Simulation summary

K2MgCdAs2 [P-4m2]; r2SCAN; volume 27.1 Å³ per atom
Sb2Se2Te [R3m], -2% [0001] uniaxial strain; PET-OMat-S+D3(BJ) (machine-learned potential); volume 27.8 Å³ per atom [expt.: unstrained Sb2Se2Te (R3m): volume 28.79 Å³/atom (diffraction)]
orthorhombic MgGeN2 [Pna21]; r2SCAN; volume 11.8 Å³ per atom
Mo6MnFeAl4C4 [Cm], +0.8% [010] uniaxial strain; MACE-MPA-0 (machine-learned potential); volume 12.6 Å³ per atom
WTeO6 [P6/mmm]; r2SCAN; volume 14.6 Å³ per atom
CaLiSn [I4/mmm]; HSE06; volume 26.1 Å³ per atom
Ba6PdSb2 [P-62m]; r2SCAN+rVV10; volume 39.7 Å³ per atom
PrAgAl3 [I4mm], (100)-plane biaxial strain: -0.75%; HSE06; volume 20.4 Å³ per atom
Sr15Ti16SnO48 [Cm]; HSE06; volume 11.9 Å³ per atom
AgCuZnSiTeSe3 [P1]; r2SCAN; volume 23.9 Å³ per atom
Ti3CN2 [Immm]; r2SCAN; volume 9.7 Å³ per atom
rosiaite (PbSb2O6); r2SCAN; volume 14.7 Å³ per atom [expt.: volume 14.49 Å³/atom (diffraction)]
Rb2InBi [Cmcm]; MACE-MPA-0 (machine-learned potential); volume 44.8 Å³ per atom
Ca4Ag2Sn [R-3m]; r2SCAN; volume 28.9 Å³ per atom
Zr5RuRh4 [P4/mmm]; r2SCAN; volume 17.6 Å³ per atom
Rb3ClIBr [Imm2]; r2SCAN; volume 42.8 Å³ per atom
Zn2HfZrN4 [P2/m]; PBEsol; volume 11.0 Å³ per atom
HfZrTaSe6 [Cm]; r2SCAN+D3(BJ); volume 24.1 Å³ per atom
Nb4ZnC2S [P-6m2]; r2SCAN; volume 14.1 Å³ per atom
AgCdBi [C2/m]; PBEsol; volume 24.3 Å³ per atom
NiAu4Li [P4/mmm]; r2SCAN; volume 15.5 Å³ per atom
Zr2Ga [I4/mcm]; r2SCAN+D4; volume 20.2 Å³ per atom [expt.: volume 20.39 Å³/atom (diffraction)]
CuMg30MnO32 [P4/mmm]; r2SCAN+U; volume 9.4 Å³ per atom
RbLa2AgS4 [Cmcm]; r2SCAN+rVV10; volume 27.2 Å³ per atom